DFT results

orthorhombic CrMn$_7$BeAl$_3$B$_8$ [Pmm2], double counting: fixed, bands: pbesol, kelvin: 600
functional: PBEsol+DMFT at 600 K with a fixed double counting, paramagnetic
DMFT-calculated electronic gap of the paramagnet: 0.0 eV
mass enhancement m*/m from DFT+DMFT: 1.74
Sommerfeld constant per formula unit calculated within DMFT: 57.5 mJ/(mol K²)
maximum persistent local moment μ$_{loc}$ (one Cartesian component, paramagnetic DMFT): 0.72 μ_B
highest DMFT-calculated instantaneous local moment along the quantization axis: 2.00 μ_B

hexagonal Mn$_3$Fe$_2$Si$_3$ (manganese iron silicide) [P6$_3$/mcm]
functional: PBEsol+DMFT at 600 K with a fixed double counting, paramagnetic
DMFT-calculated electronic gap of the paramagnet: 0.0 eV
highest DMFT-calculated instantaneous local moment along the quantization axis: 2.90 μ_B
maximum persistent local moment μ$_{loc}$ (one Cartesian component, paramagnetic DMFT): 2.40 μ_B

tetragonal Ni-Ga-Sn compound Ni$_6$GaSn [P4/mmm]
functional: r²SCAN+DMFT at 600 K with a fixed double counting, paramagnetic
DMFT-calculated electronic gap of the paramagnet: 0.0 eV
maximum persistent local moment μ$_{loc}$ (one Cartesian component, paramagnetic DMFT): 0.20 μ_B

trigonal Fe-Pd-Al compound FePd$_2$Al$_3$ [P-3m1], double counting: fixed, bands: r2scan, kelvin: 600
functional: r²SCAN+DMFT at 600 K with a fixed double counting, paramagnetic
DMFT-calculated electronic gap of the paramagnet: 0.0 eV
maximum persistent local moment μ$_{loc}$ (one Cartesian component, paramagnetic DMFT): 0.74 μ_B
highest DMFT-calculated instantaneous local moment along the quantization axis: 1.69 μ_B

tetragonal Ni-Pd-Cu compound Ni$_2$PdCu$_2$ [I4/mmm], double counting: fixed, bands: r2scan, kelvin: 600
functional: r²SCAN+DMFT at 600 K with a fixed double counting, paramagnetic
DMFT-calculated electronic gap of the paramagnet: 0.0 eV
highest DMFT-calculated instantaneous local moment along the quantization axis: 0.98 μ_B

hexagonal Co$_5$Si$_3$ (cobalt silicide) [P6$_3$/mcm], double counting: fixed, bands: pbesol, kelvin: 600
functional: PBEsol+DMFT at 600 K with a fixed double counting, paramagnetic
DMFT-calculated electronic gap of the paramagnet: 0.0 eV
mass enhancement m*/m from DFT+DMFT: 1.65
Sommerfeld constant per formula unit calculated within DMFT: 46.4 mJ/(mol K²)
maximum persistent local moment μ$_{loc}$ (one Cartesian component, paramagnetic DMFT): 0.37 μ_B
highest DMFT-calculated instantaneous local moment along the quantization axis: 1.41 μ_B

tetragonal Ti-Mn-Al compound Ti$_2$Mn$_4$Al$_3$ [I4/mmm], double counting: fixed, bands: pbesol, kelvin: 600
functional: PBEsol+DMFT at 600 K with a fixed double counting, paramagnetic
DMFT-calculated electronic gap of the paramagnet: 0.0 eV
maximum persistent local moment μ$_{loc}$ (one Cartesian component, paramagnetic DMFT): 2.00 μ_B
highest DMFT-calculated instantaneous local moment along the quantization axis: 2.69 μ_B

monoclinic Fe-Ni compound FeNi$_5$ [C2/m]
functional: PBEsol+DMFT at 600 K with a fixed double counting, paramagnetic
DMFT-calculated electronic gap of the paramagnet: 0.0 eV
highest DMFT-calculated instantaneous local moment along the quantization axis: 2.73 μ_B
maximum persistent local moment μ$_{loc}$ (one Cartesian component, paramagnetic DMFT): 2.47 μ_B

cubic Ti-Fe-Ni-Al compound TiFeNiAl [F-43m], double counting: fixed, bands: r2scan, kelvin: 600
functional: r²SCAN+DMFT at 600 K with a fixed double counting, paramagnetic
DMFT-calculated electronic gap of the paramagnet: 0.0 eV
mass enhancement m*/m from DFT+DMFT: 1.50
Sommerfeld constant per formula unit calculated within DMFT: 12.5 mJ/(mol K²)
maximum persistent local moment μ$_{loc}$ (one Cartesian component, paramagnetic DMFT): 0.40 μ_B
highest DMFT-calculated instantaneous local moment along the quantization axis: 1.64 μ_B

Li4NiCuN2 [P-3m1], u: 7.5, double counting: fixed, bands: r2scan, kelvin: 600
functional: r²SCAN+DMFT at 600 K with U = 7.5 eV and a fixed double counting, paramagnetic
DMFT-calculated electronic gap of the paramagnet: 0.0 eV
maximum persistent local moment μ$_{loc}$ (one Cartesian component, paramagnetic DMFT): 0.68 μ_B
highest DMFT-calculated instantaneous local moment along the quantization axis: 1.08 μ_B

orthorhombic La$_6$Co$_5$GeC$_5$ [Pmmm]
functional: PBEsol+DMFT at 600 K with a fixed double counting, paramagnetic
DMFT-calculated electronic gap of the paramagnet: 0.0 eV
mass enhancement m*/m from DFT+DMFT: 2.37
Sommerfeld constant per formula unit calculated within DMFT: 105.6 mJ/(mol K²)
highest DMFT-calculated instantaneous local moment along the quantization axis: 1.58 μ_B
maximum persistent local moment μ$_{loc}$ (one Cartesian component, paramagnetic DMFT): 0.78 μ_B

orthorhombic Mn-Ga compound MnGa$_4$ [Pnnm]
functional: PBEsol+DMFT at 600 K with a fixed double counting, paramagnetic
DMFT-calculated electronic gap of the paramagnet: 0.0 eV
DMFT instantaneous local magnetic moment: 3.657 μ_B
DMFT persistent local moment: 3.50 μ_B
experiment: MnGa4 (Im-3m): band gap = 0 eV (a metal, no gap)